KNbO₃/SrHf₀.₅Sn₀.₅O₃ heterojunction, strained to SrHf₀.₅Sn₀.₅O₃ (001)
functional: a dielectric-dependent hybrid with spin–orbit coupling
Ev(KNbO₃) - Ev(SrHf₀.₅Sn₀.₅O₃): 0.868 eV
computed Eg(KNbO₃): 2.757 eV
computed Eg(SrHf₀.₅Sn₀.₅O₃): 6.754 eV

Sr2CuAgSb2 [P-6m2]
functional: r²SCAN+rVV10
bulk modulus divided by modulus of rigidity: 1.49
longitudinal sound velocity: 4.04 km/s
sound velocity vT (shear mode): 2.40 km/s
average speed of sound: 2.66 km/s
Debye temperature (ΘD): 264 K
minimum lattice thermal conductivity: 0.55 W m-1 K-1

MgHf₂ZrN₄ [Imma, orthorhombic]
functional: r2SCAN
(ρλ)_max (worst transport axis): 14.0 ×10⁻¹⁶ Ω m²

CaPdIn(001) surface [Pnma, orthorhombic], outermost layer Ca, subsurface Pd
functional: r2SCAN
shift of the outer Ca atoms toward the vacuum, relative to the slab midplane: -0.07 Å

Na2LiMnCl6 [P1]
functional: r²SCAN+U
size of the Mn NMR quadrupolar coupling CQ: 22.2 MHz
highest NQR transition frequency for Mn: 6.65 MHz

MnRuO₄(110) surface [I4₁md, tetragonal], outermost layer 2 O, subsurface MnRu
functional: r2SCAN
m_loc of the uppermost Mn sites: 3.14 μ_B
m_loc of the uppermost Ru sites: 1.36 μ_B

Ca₆Mg₃Ag [P2₁/m, monoclinic]
functional: r2SCAN
4d-projected electron count per Ag site in the occupied bands: 9.9
occupied Ag 4d band center relative to the Fermi level: -4.90 eV

K₂Mn(OH)₆ [R-3, rhombohedral]
functional: r²SCAN+U
energy above hull (E_hull): 0.0 meV/atom
ρ: 2.71 g cm⁻³

LiPaSeS₂ [P2₁/m, monoclinic]
functional: r2SCAN
computed direct band gap with SOC: 0.55 eV

D019 YAl₃
functional: r2SCAN
remark: doubtful
N(E) within ~0.2 eV of EF: 0.280 states/eV per atom

Be₂TeSe [I-42d, tetragonal]
functional: r2SCAN
largest longitudinal component of the piezoelectric stress tensor in any direction: 0.31 C m⁻²
maximum longitudinal piezoelectric coefficient d33*: 2.5 pC/N
maximum shear piezoelectric coefficient d: 4.4 pC/N
absolute value of the hydrostatic piezoelectric charge coefficient: 0.0 pC/N
largest longitudinal piezoelectric voltage constant: 35.3 mV m/N
maximum thickness-mode electromechanical coupling coefficient k_t²: 0.9 %

MnPd₃O₈ [R-3m, rhombohedral], for T = 600 K
functional: r2SCAN
median MFP of heat-carrying phonons: 67 nm
median group speed of heat-conducting phonon modes: 3.2 km/s
median relaxation time τ of the heat carriers: 21 ps

Sb₃AsS₆ [Pmc2₁, orthorhombic]
functional: r²SCAN+rVV10 and r²SCAN
stiffness matrix element C44: 14.8 GPa
stiffness matrix element C55: 10.1 GPa
stiffness matrix element C66: 31.1 GPa

ScNb₂B₆ [P6/mmm, hexagonal]
functional: r2SCAN
ρ: 5.83 g cm⁻³
E_hull (compound itself excluded from the hull): 1 meV/atom
cohesive energy (E_coh): 6.90 eV/atom
density of states at the Fermi energy: 0.22 per eV per atom

Ti₂PtPdGa₂ [P-6m2, hexagonal], P = 12 GPa
functional: N12
volume per atom: 14 Å³ per atom

Mg₂GaSbO₆ [R3, rhombohedral], for T = 600 K
functional: r2SCAN
κL: 5.7 W m-1 K-1
kL (no isotope scattering): 5.7 W m-1 K-1
lattice thermal conductivity κL for 100 nm grains: 4.1 W m-1 K-1
thermal diffusivity of the lattice: 1.5 mm²/s
volumetric heat capacity at constant volume: 3.66 MJ/(m³ K)
heat-capacity-weighted anharmonic phonon linewidth as a percentage of frequency: 2.8

La₂O₃ [C2/m, monoclinic]
functional: r2SCAN
modulus of rigidity: 33 GPa
elastic modulus: 87 GPa

CaH₂PbO₂Br₂ [Cm, monoclinic], Te_Br defect (site 2 of 2), 1 out of 8
functional: HSE06
remark: doubtful: it includes the strain energy of another functional's geometry
substitution energy: 3.0 eV

SnGeSe₄ [P4₁22, tetragonal], temperature: 300
functional: Boltzmann equation in PET-MAD, on a structure that the potential relaxed and DFT didn't
isotropic average of the lattice thermal conductivity κl at 300 K from MLP-based BTE calculations: 2.13 W m-1 K-1
MLIP-BTE lattice thermal conductivity κL in the best-conducting direction at 300 K: 2.25 W m-1 K-1
lowest principal lattice thermal conductivity (LTC) at 300 K from a phonon BTE calculation with a machine learning potential (MLP): 2.07 W m-1 K-1
κph anisotropy ratio (max/min, 300 K, MLFF + BTE): 1.09
κL,avg (300 K, isotopically pure, BTE, MLIP): 2.15 W m-1 K-1
MLIP-BTE average phonon linewidth normalized by frequency at 300 K: 3.10 %

Hf₂MoN₃ [Immm, orthorhombic]
functional: PBEsol
remark: without LO-TO splitting
highest phonon wavenumber at q = 0 (without LO–TO splitting): 549 cm⁻¹

body-centered tetragonal In, +2% uniaxial deformation along [001]
functional: HSE06
computed bandgap energy: 0.0 eV
measured: unstrained In (I4/mmm): band gap 0 eV (a metal, no gap)

TiFeIn₅ [P4/mmm, tetragonal]
functional: r²SCAN with spin–orbit coupling
Fe orbital magnetic moment (spin quantization axis along c): 0.059 μ_B
Fe orbital magnetic moment (spin quantization axis along a): 0.078 μ_B

Mo₂OsB₂ [P4/mbm, tetragonal]
functional: r2SCAN
ρ: 12.08 g cm⁻³
E_hull (compound itself excluded from the hull): 156 meV/atom
cohesive energy (E_coh): 6.62 eV/atom
density of states at the Fermi energy: 0.46 per eV per atom

Ca(HSeO₃)₂·H₂O [P-1, triclinic], conduction-band electrons
functional: r²SCAN with spin–orbit coupling
Seebeck coefficient at 300 K and a carrier concentration of 1e+18 cm⁻³: -596 μV K⁻¹
Seebeck coefficient at 300 K and a carrier concentration of 1e+19 cm⁻³: -398 μV K⁻¹
Seebeck coefficient at 300 K and a carrier concentration of 1e+20 cm⁻³: -205 μV K⁻¹
Seebeck coefficient at 300 K and a carrier concentration of 1e+21 cm⁻³: -57 μV K⁻¹